| Formula | Symmetry | Case | Method | Remark | Result | experimental value |
|---|---|---|---|---|---|---|
| anticotunnite Li₂O | - | +1% strain applied along the [010] axis | rigid-ion Morse (force field) | - | atomic volume 7.8 Å^3/atom | unstrained Li2O (Fm-3m): volume = 8.26 Å³/atom (diffraction) |
| VO₂(M) | - | temperature: 300 | Boltzmann equation in the hybrid HSE06 | - | HSE06 mean relative line width of the phonon modes at 300 K from the Peierls-Boltzmann equation 3.33 %; κ_C/(κ_P + κ_C) at 300 K (phonon BTE, HSE06) 13.76 % | - |
| Pd2 Pt1 Sn2 | No. 36 | - | DFT (r2SCAN) | - | Pd–Sn nearest-neighbor distance 2.68 Å; Pt–Sn nearest-neighbor distance 2.68 Å | - |
| Pd7 Sb2 Y1 | No. 139 | - | DFT (r2SCAN) | - | Y 4d electron count per atom (filled states) 2.0; occupied Y 4d band center relative to the Fermi level -3.03 eV; Pd 4d electron count per atom (filled states) 9.3; occupied Pd 4d band center relative to the Fermi level -3.19 eV; Sb 5s electron count per atom (filled states) 1.6; occupied Sb 5s band center relative to the Fermi level -10.30 eV | - |
| Al1 Ba1 Zn2 | No. 225 | - | DFT (PBEsol) | doubtful | mean density of states in a window of roughly ±0.2 eV centred on E_F 0.361 states/eV per atom | - |
| WS₂(0001) [P6₃/mmc]/AlInAs₂(112) [P4̄m2] [zincblende (110)] junction | - | - | r²SCAN+rVV10 | - | work of separation per unit area 0.24 J/m^2; shortest nearest-neighbour distance across the interface 3.18 Å; dipole potential step across the interface 0.03 eV | - |
| orthorhombic BiB₃O₆ | - | missing boron atom (VB), 4a (0.0, 0.82, 0.08), allowed μ_i giving the lowest defect ΔH_f | r²SCAN with HSE06 band edges | further charges may be stable | defect formation enthalpy with the Fermi energy at midgap 1.30 eV | - |
| C2 Ta1 Tb1 | No. 166 | - | DFT (r2SCAN) | - | E_form -0.62 eV/atom | - |
| B6 Mn1 O18 Sr6 Y1 | No. 2 | neutral missing oxygen atom (VO), 2i, frac. coords. 0.43 0.23 0.5, μ_O at the O-rich limit | r²SCAN+U | - | net moment change 2 Bohr magnetons | - |
| Ca5AuGa2 | I4/mcm | - | DFT (r2SCAN) | - | density of states at the Fermi level with spin-orbit coupling 0.68 per eV per atom | - |
| Pt1 S4 Sn1 | No. 10 | - | r²SCAN+rVV10 | - | mean Bader basin volume V_Bader of Pt 15.9 Å^3; mean Bader basin volume V_Bader of Sn 14.6 Å^3; mean Bader basin volume V_Bader of S 23.8 Å^3 | - |
| crystalline IrRe deposited on a-Al₂O₃, with 4.5 interfacial O atoms per nm² | - | - | DFT (r2SCAN) | a learned potential made the glass; this method failed its lab check | effective work function (EWF) 5.716 eV | - |